Simulation summary

Ag₆CoF₁₂ (space group #148)
functional: r2SCAN
calculated band gap Eg: 0.0 eV

Th2Au3Ga (space group Pmm2)
functional: r2SCAN
calculated band gap Eg: 0.0 eV

Li3LuAs2 (space group P-3m1)
functional: HSE06
calculated band gap Eg: 0.7 eV

Ta₂Cu (space group #139), fixed Ta₂Pt cell
functional: revTPSS
calculated band gap Eg: 0.0 eV

CoNi₃Cu₂Sn₂ (space group #69), 6 GPa
functional: HSE06
calculated band gap Eg: 0.0 eV

chalcopyrite CdSnAs₂, +1% uniaxial strain parallel to [110]
functional: HISS
calculated band gap Eg: 0.6 eV
observed: unstrained CdSnAs2 (I-42d): band gap 0.26 eV

Tl2ReI2Cl4 (space group C2/m)
functional: HSE06
calculated band gap Eg: 2.4 eV

Y₂O₂Te (space group #139)
functional: GLLB-SC
calculated band gap Eg: 2.2 eV

InGaPBi (space group #156)
functional: HSE06
calculated band gap Eg: 0.0 eV

AgZnF4 (space group P21/c)
functional: HSE06
calculated band gap Eg: 2.7 eV

ordered AsSbS₀.₅Te₂.₅, sheet
functional: LDA
calculated band gap Eg: 0.4 eV

MgSnO₃ (space group #161)
functional: TASK
calculated band gap Eg: 4.1 eV
observed: MgSnO3 (phase not stated): optical gap 3.38 eV (film, direct allowed, spray-deposited from 1:1 Mg:Sn solution, annealed at 500 C, Tauc plot)

NbZrTa₂Ge₂ (space group #107)
functional: r²SCAN-L
calculated band gap Eg: 0.0 eV

ordered Zr₀.₇₅Ti₀.₂₅F₂ (space group #160)
functional: DD-PBE0
calculated band gap Eg: 2.3 eV

Mn₃FeAs₄ (space group #10)
functional: HSE06
calculated band gap Eg: 0.0 eV

tetragonal zircon BiVO4 (space group I41/amd), +2.25% biaxial strain in the (001) plane
functional: HISS
calculated band gap Eg: 4.6 eV

Y6NiSi2S14 (space group P3)
functional: HSE06
calculated band gap Eg: 2.9 eV

CuGe3As4 (space group Pmn21)
functional: r2SCAN
calculated band gap Eg: 0.0 eV

ordered Mg₀.₄Cd₀.₂Zn₀.₄Se (space group #119), uniaxial strain ∥ [100]: +3.6%, transverse dimensions constant
functional: r²SCANh
calculated band gap Eg: 2.4 eV

MoSTe (space group #160), (0001) plane strained biaxially by +2%, remaining dimensions unchanged
functional: B1WC
calculated band gap Eg: 1.0 eV

AuLaO₂ (space group #166)
functional: M05
calculated band gap Eg: 4.6 eV

SnF₂ (space group #9)
functional: HSE06
calculated band gap Eg: 4.0 eV

LaMg₄Rh (space group #51)
functional: r2SCAN
calculated band gap Eg: 0.0 eV

Sr₃ZnNiO₆ (space group #167)
functional: r²SCAN+U
calculated band gap Eg: 1.9 eV